Computed values

* Cs2Ni2PdS4 (space group Fmmm): HSE06 calculated direct band gap 2.55 eV
* CaCoC (space group P42/mmc): r²SCAN D_calc 3.77 g/cm³, formation energy with respect to competing phases 232 meV/atom, cohesion energy 4.73 eV/atom, density of states at the Fermi level 0.03 per eV per atom
* SiH2Br2 (space group Aea2): r2SCAN+D4 net magnetic moment μ 0.00 μB per atom
* BiCoO4 (space group I41md): r2SCAN+U D_calc 7.75 g/cm³, formation energy with respect to competing phases 94 meV/atom
* YCdTe (space group P4/nmm): r²SCAN formation energy from the elements -0.95 eV/atom
* indium gallium zinc oxide (InGaZnO4) (space group R3m), (11-20)-oriented surface, thickness t = 8.3 Å: PBE surface electron affinity χ 4.61 eV
* rock-salt beryllium monoxide: r²SCAN B0 261 GPa; vs experimental value: BeO (P63mc): bulk modulus 212 GPa
* MoAl5B3C (space group P3m1): r²SCAN net magnetic moment μ 0.00 μB per atom
* TiTaH7As4O18 (space group P1): r²SCAN mean atomic volume 11.0 A^3/atom
* Fr2CeI4Br2 (space group Imm2): r2SCAN+rVV10 formation energy from the elements -1.69 eV/atom
* ordered In0.5Al0.5As0.5P0.5 (space group Pmm2), lattice parameters set to InGaAsP values: PBE lowest zone-center optical phonon frequency (negative if imaginary) 80.29 1/cm
* LuVGe (space group I4/mmm): PBE maximum magnetic moment on an individual atom 0.73 μ_B, spontaneous magnetization 0.05 T, unsigned degree of spin polarisation at EF 11 %
* KBaP (space group P63/mmc): r2SCAN+rVV10 frequency of the lowest Γ-point optical mode 69 1/cm, highest Γ-point phonon frequency including LO–TO splitting 252 1/cm, mean wavenumber of the polar vibrational modes 103 1/cm
* NaMgH3 (space group Pnma): r²SCAN calculated bandgap 4.14 eV
* PtCu3 (space group Pm-3m), under biaxial strain of -0.75% in the (111) plane: r²SCAN (remark: without LO-TO splitting) maximum zone-center phonon frequency (no LO-TO splitting) 240 1/cm
* MgZrN2 (space group I41/amd): r²SCAN net magnetic moment μ 0.00 μB per atom
* PbSnBr2 (space group R-3m): r2SCAN+rVV10 mean atomic volume 44.5 A^3/atom
* CuFeCl4 (space group Cmcm): r2SCAN+U+rVV10 maximum magnetic moment on an individual atom 3.72 μ_B, spontaneous magnetization 0.00 T, energy change from FM to the most stable non-FM ordering -7.2 meV per magnetic atom
* titanium(III) nitride (TiN), under uniaxial strain of +1.6% in the [111] direction: PBEsol lowest zone-center optical phonon frequency (negative if imaginary) 523.1 1/cm, phonon-limited in-plane resistivity ρab at 300 K 14.57 μΩ cm, c-axis resistivity due to electron-phonon scattering at 300 K 15.28 μΩ cm, λep 0.685, electronic MFP λe (T = 300 K) 4.189 nm; vs experimental value: unstrained TiN (Fm-3m): resistivity 22 μΩ cm (298 K); unstrained TiN (face-centred cubic, Fm-3m): resistivity 25 μΩ cm (298 K)
* PtSeTe (space group P3m1): LDA density of states N(E) averaged over approximately EF ± 0.4 eV 0.338 states/eV per atom
* CaRh6SbAs3 (space group P-6m2): PBEsol formation energy from the elements -0.63 eV/atom
* GeAsTe2I (space group P3m1): r2SCAN+rVV10 (remark: without LO-TO splitting) maximum zone-center phonon frequency (no LO-TO splitting) 199 1/cm
* CuHgSBr (space group Pmn21): r2SCAN+D4 formation energy from the elements -0.33 eV/atom
* CrB-type ScSi (space group Cmcm): r²SCAN net magnetic moment μ 0.00 μB per atom